DFT results

HgZnSe2 in P3m1 was studied in DFT (LDA), where its bulk modulus equals 62 GPa.
Within DFT-PBEsol, Li2AuGa in F-43m, #216 is found to have a bulk modulus of 70 GPa.
Within DFT-PBEsol, NiCuAl in P3m1, #156 is found to have a bulk modulus of 152 GPa.
TlNiCl3 in R-3m, #166 was studied in r²SCAN+rVV10, where its bulk modulus equals 35 GPa.
Within DFT-r2SCAN, CoSbTe in P213, #198 is found to have a bulk modulus of 100 GPa.
Within DFT-PBEsol, HfV2NbN4 in P-6m2 is found to have a bulk modulus of 317 GPa.
Within MACE-MPA-0 (machine-learned potential), SrCa2PbO in P4/mmm, #123 is found to have a bulk modulus of 50 GPa.
Experiment gives TiC (Fm-3m) a bulk modulus of 242 GPa (NaCl structure, from elastic constants). Within DFT-PBEsol, cubic titanium carbide is found to have a bulk modulus of 267 GPa.
Experimentally, ZrC (Fm-3m) has a bulk modulus of 206 GPa (298 K). rock-salt zirconium carbide was studied in DFT-PBEsol, where its bulk modulus equals 237 GPa.
Within DFT-PBEsol, ordered In0.5Al0.5N in P3m1, #156 is found to have a bulk modulus of 162 GPa.
Within DFT-r2SCAN, EuPdSb in Pnma, #62 is found to have a bulk modulus of 76 GPa.
Within PET-OMAD-S (machine-learned potential), NaInS2 in C2/m, #12 is found to have a bulk modulus of 48 GPa.
NaGaMo2O8 in P-3m1, #164 was studied in DFT-r2SCAN, where its bulk modulus equals 57 GPa.
In experiments on TiB2 (P6/mmm) at ambient pressure, the bulk modulus is 246 GPa (ceramic, average over several tests, plate impact tests). Within PET-OMAD-S (machine-learned potential), AlB2-type TiB2 in P6/mmm (at 5 GPa) is found to have a bulk modulus of 263 GPa.
Ti2HfCN2 in P3m1, #156 was studied in PET-OMat-S (machine-learned potential), where its bulk modulus equals 252 GPa.
When MnO(OH) (Pnma) is measured, the bulk modulus is 84 GPa (powder, energy-dispersive XRD in a multi-anvil press). Within r²SCAN+U, alpha-manganese oxyhydroxide is found to have a bulk modulus of 96 GPa.
NaAgRh2O4 in P2/m was studied in DFT-r2SCAN, where its bulk modulus equals 146 GPa.
Within DFT-PBEsol, TiCoAg2 in P4mm, #99 is found to have a bulk modulus of 136 GPa.
Within DFT-r2SCAN, NbCo2Si2 in I4/mmm is found to have a bulk modulus of 223 GPa.
In experiments on NaH (Fm-3m), the bulk modulus is 19.4 GPa (powder, high-pressure X-ray diffraction). Within DFT-r2SCAN, NaH (sodium hydride) in Fm-3m, #225 is found to have a bulk modulus of 24 GPa.
Cd2Ti4N3 in P-3m1, #164 was studied in DFT-r2SCAN, where its bulk modulus equals 154 GPa.
Within DFT-r2SCAN, VCoBe2 in I4/mmm is found to have a bulk modulus of 161 GPa.
As measured, MgF2 (P42/mnm) has a bulk modulus of 101 GPa (TiO2 type). sellaite (magnesium fluoride) was studied in DFT-PBEsol, where its bulk modulus equals 101 GPa.
Li5Mg3MoO8F in P31m, #157 was studied in DFT-r2SCAN, where its bulk modulus equals 112 GPa.
cubic copper diselenide was studied in PET-OMAD-S (machine-learned potential), where its bulk modulus equals 77 GPa.
stumpflite (PtSb) was studied in MACE-MPA-0 (machine-learned potential), where its bulk modulus equals 120 GPa.
Mg2PCl in Pmc21, #26 was studied in DFT-r2SCAN, where its bulk modulus equals 37 GPa.
Experiment gives Ir (Fm-3m) a bulk modulus of 355 GPa. Within DFT (LDA), face-centered cubic iridium is found to have a bulk modulus of 407 GPa.
Within DFT-PBEsol, Ga2AlPSb2 in I-4m2, #119 is found to have a bulk modulus of 60 GPa.
HfZrC in R3m, #160 was studied in PET-OMAD-S (machine-learned potential), where its bulk modulus equals 123 GPa.
Sr2CaNBi in P4/mmm, #123 was studied in PET-OMAD-S (machine-learned potential), where its bulk modulus equals 47 GPa.
RbTaN2Br6 in I-4m2, #119 was studied in r²SCAN+rVV10, where its bulk modulus equals 12 GPa.